DFT results

## BaFeRhP2 (I-4m2)
r2SCAN results
remark: without LO-TO splitting
highest Γ-point phonon frequency: 401 1/cm

## VMn2As (Fm-3m)
r2SCAN results
remark: without LO-TO splitting
highest Γ-point phonon frequency: 328 1/cm

## Ag3SBr (Cmcm)
r2SCAN results
remark: has imaginary modes; without LO-TO splitting
highest Γ-point phonon frequency: 296 1/cm

## tin disulfide (R-3m), under uniaxial strain of +3% in the [1-100] direction
r2SCAN+D3(BJ) results
remark: without LO-TO splitting
highest Γ-point phonon frequency: 354 1/cm
observed: unstrained SnS2 (P-3m1): highest zone-centre phonon = 339 cm⁻¹ (single crystal, room-temperature far-infrared reflectivity)

## Ag2Mo3Te3O16 (C2)
r2SCAN results
remark: has imaginary modes; without LO-TO splitting
highest Γ-point phonon frequency: 935 1/cm

## hexagonal-diamond germanium
SevenNet-l3i5 (machine-learned potential) results
remark: without LO-TO splitting
highest Γ-point phonon frequency: 220 1/cm
observed: highest zone-centre phonon = 299 cm⁻¹ (4-layer polytype, powder, Raman)

## Ag4HgSi2S7 (Cc)
r2SCAN results
remark: without LO-TO splitting
highest Γ-point phonon frequency: 567 1/cm

## Ca2ScPd4Ge3 (P-4m2)
HSE06 results
remark: without LO-TO splitting
highest Γ-point phonon frequency: 246 1/cm

## Pt4Hg (R-3m)
PET-OMAD-S (machine-learned potential) results
remark: without LO-TO splitting
highest Γ-point phonon frequency: 183 1/cm

## ThSe2Cl2 (C2/m), +3% biaxial strain in the (001) plane, other dimensions held
MACE-MPA-0+D3(BJ) (machine-learned potential) results
remark: without LO-TO splitting
highest Γ-point phonon frequency: 243 1/cm

## SiSe2F5 (C2/m)
HSE06+D3(BJ) results
remark: without LO-TO splitting
highest Γ-point phonon frequency: 838 1/cm

## thallium(I) selenide (P-3m1)
r2SCAN results
remark: without LO-TO splitting
highest Γ-point phonon frequency: 105 1/cm

## ZrV3Rh12 (Im-3m)
PET-MAD-S 1.6 (machine-learned potential) results
remark: without LO-TO splitting
highest Γ-point phonon frequency: 252 1/cm

## ScAs3O9 (Cc)
r2SCAN results
remark: without LO-TO splitting
highest Γ-point phonon frequency: 1025 1/cm

## Pb5S4Te (R-3m), biaxially strained by +2% in the (11-20) plane
r2SCAN results
remark: without LO-TO splitting
highest Γ-point phonon frequency: 225 1/cm

## Ti3SeO5 (P31m)
r2SCAN+D3(BJ) results
remark: without LO-TO splitting
highest Γ-point phonon frequency: 638 1/cm

## KLuIn2Br6 (R3)
HSE06 results
remark: without LO-TO splitting
highest Γ-point phonon frequency: 161 1/cm

## potassium permanganate (Pnma)
r2SCAN results
remark: has imaginary modes; without LO-TO splitting
highest Γ-point phonon frequency: 1028 1/cm
observed: highest zone-centre phonon = 918 cm⁻¹ (Raman)

## Ba2Ni3 (P-3m1)
r2SCAN results
remark: without LO-TO splitting
highest Γ-point phonon frequency: 237 1/cm

## Si2TeSe3 (Cm)
r2SCAN+rVV10 results
remark: without LO-TO splitting
highest Γ-point phonon frequency: 481 1/cm

## D022 TaNi3 (I4/mmm)
r2SCAN results
remark: without LO-TO splitting
highest Γ-point phonon frequency: 254 1/cm

## PuCo2 (Fd-3m)
optPBE-vdW results
remark: doubtful; without LO-TO splitting
highest Γ-point phonon frequency: 309 1/cm

## La4SnSe3 (I4/mmm), under uniaxial strain of -0.8% in the [100] direction
MACE-MPA-0 (machine-learned potential) results
remark: without LO-TO splitting
highest Γ-point phonon frequency: 165 1/cm

## K2CdGeS4 (C2)
HSE06 results
remark: without LO-TO splitting
highest Γ-point phonon frequency: 392 1/cm

## HfMnCrO6 (P312)
MACE-MPA-0 (machine-learned potential) results
remark: without LO-TO splitting
highest Γ-point phonon frequency: 668 1/cm

## CaMg2(SO4)3 (P63/m)
r2SCAN results
remark: has imaginary modes; without LO-TO splitting
highest Γ-point phonon frequency: 1259 1/cm

## Mn2FeGa (F-43m), -3% biaxial strain in the (001) plane
PET-OMat-S (machine-learned potential) results
remark: without LO-TO splitting
highest Γ-point phonon frequency: 277 1/cm

## NbPtS3Se (P3m1)
rVV10 results
remark: without LO-TO splitting
highest Γ-point phonon frequency: 342 1/cm

## CdZn2STe2 (I-4m2), under uniaxial strain of -3% in the [001] direction
vdW-DF-C09 results
remark: without LO-TO splitting
highest Γ-point phonon frequency: 271 1/cm

## Mg3Pd2In (P4/mmm)
PBEsol results
remark: without LO-TO splitting
highest Γ-point phonon frequency: 286 1/cm

## Cu2CoSiS4 (I-42m)
SevenNet-l3i5 (machine-learned potential) results
remark: not the ground state; without LO-TO splitting
highest Γ-point phonon frequency: 458 1/cm

## CsAuCdSe2 (Cmme), +1.5% biaxial strain in the (001) plane, other dimensions held
r2SCAN results
remark: without LO-TO splitting
highest Γ-point phonon frequency: 227 1/cm